{"formula": "CoTiO2(OH)3", "sg": "P1", "case": "no spin", "xc": "r²SCAN+rVV10", "volume [Å3/atom]": 9}
{"formula": "tetragonal ordered Al0.5Ga0.5Sb", "sg": "P-4m2", "xc": "PET-OMat-S (machine-learned potential)", "volume [Å3/atom]": 30}
{"formula": "rhombohedral In3Ga2Al2P7", "sg": "R3m", "case": "(10-10) in-plane biaxial strain of -1.2%", "xc": "DFT (LDA)", "volume [Å3/atom]": 22}
{"formula": "orthorhombic TlTiOF3", "sg": "Pmm2", "xc": "DFT-r2SCAN", "volume [Å3/atom]": 16}
{"formula": "NbPd2Zn", "sg": "P4/mmm", "xc": "DFT-r2SCAN", "volume [Å3/atom]": 15}
{"formula": "Ti5CuSn3", "sg": "P63/mcm", "xc": "DFT (LDA)", "volume [Å3/atom]": 17}
{"formula": "orthorhombic KCuHfS3", "sg": "Cmcm", "xc": "DFT-PBE", "volume [Å3/atom]": 22}
{"formula": "rhombohedral Ca2N", "sg": "R-3m", "xc": "DFT-PBE", "volume [Å3/atom]": 24, "measured": "volume = 24.02 Å³/atom (298 K, diffraction)"}
{"formula": "tetragonal LiCa", "sg": "P4/mmm", "xc": "DFT-PBE", "volume [Å3/atom]": 31}
{"formula": "tetragonal Sc2InN3", "sg": "I4/mmm", "case": "under uniaxial strain of +2.4% in the [001] direction", "xc": "DFT-PBEsol", "volume [Å3/atom]": 12}
{"formula": "hexagonal AgCu2In", "sg": "P-6m2", "xc": "DFT-PBEsol", "volume [Å3/atom]": 17}
{"formula": "trigonal Sc2AlN3", "sg": "P-3m1", "xc": "DFT-PBE", "volume [Å3/atom]": 10}